crystal, symmetry, method, volume [A^3/atom], observed
Pt2CoGe, "Fmmm, #69", r²SCAN, 14.1, -
cubic LAO, "Pm-3m, #221", r²SCAN, 10.8, volume = 11.08 Å³/atom (diffraction)